Computed values

Ni3Sn4 on BAs(001) by r2SCAN with HSE06 band edges (remark: this method failed its lab check) => electron barrier 1.37 eV
Mn5Co24 (I-43m) by r2SCAN => net moment 2.14 μB per atom
VO2 (vanadium dioxide) (Fmm2) by LDA+U => volume 10.3 Å³ per atom [expt.: VO2 (P21/c): volume 9.84 Å³/atom (diffraction)]
CuAsS2 (Pnma) by r2SCAN + spin-orbit coupling (remark: The undoped crystal's own electrons and holes change the coefficient by 10 μV/K or more up to 10¹⁹ per cm³ at 600 K and up to 10²⁰ at 900 K, and the second set's often at heavier doping and lower temperature too. Those values, of which some even have their sign reversed, hang on the gap, and on giving electrons and holes the same relaxation time. r2SCAN usually makes a gap too narrow) => undoped conductivity over relaxation time (c, 300 K) 8.3e-05 ×10¹⁸ per Ω m s, undoped conductivity over relaxation time (c, 600 K) 0.021 ×10¹⁸ per Ω m s, undoped conductivity over relaxation time (c, 900 K) 0.15 ×10¹⁸ per Ω m s
C1 O4 Ta1 (P1) by r2SCAN+rVV10 => energy of formation -2.26 eV per atom
matlockite-type strontium fluorobromide (P4/nmm), negative charge carriers (e⁻) by HSE06 + spin-orbit coupling => Seebeck coefficient at 300 K (doping 1e+18 per cm³) -412 μV/K, Seebeck coefficient at 300 K (doping 1e+19 per cm³) -230 μV/K, Seebeck coefficient at 300 K (doping 1e+20 per cm³) -90 μV/K
La5NiGa2 (Pbam), (010) surface, ending in half a plane of LaNi over La by r2SCAN => outer atoms move out from slab middle (La) -0.15 Å, outer atoms move out from slab middle (Ni) -0.79 Å
B24 C3 O2 (Cm) by diffusion Monte Carlo on cohesion (with LDA's fixed nodes) => cohesive energy by diffusion Monte Carlo 6.38 eV per atom
Co3Ni4B3 (P63mc), double counting: fixed, bands: r2scan, kelvin: 600 by r2SCAN+DMFT at 600 K with a fixed double counting => magnetic ions' share of the states at the poorer edge of the gap by DMFT, taken as 0 if there is no gap or a wide band sets it 0.00 %
C15 HfCo2 (331) surface (Fd-3m) by r2SCAN => surface energy 2.57 J/m²
Ge2 In3 La3 Ru1 (P-62m) by r2SCAN (remark: metallic, and in good metals electrons carry most of the heat) => bulk over shear modulus 1.66, longitudinal sound speed 4.20 km/s, transverse sound speed 2.43 km/s, mean sound speed 2.70 km/s, Debye temperature 276 K, minimum lattice thermal conductivity 0.59 W/(m K)
cubic AgCl (100) on a cubic MnSe (100) substrate by r2SCAN+rVV10 with HSE06 band edges => valence offset (film less substrate) -1.63 eV, conduction offset (film less substrate) -1.47 eV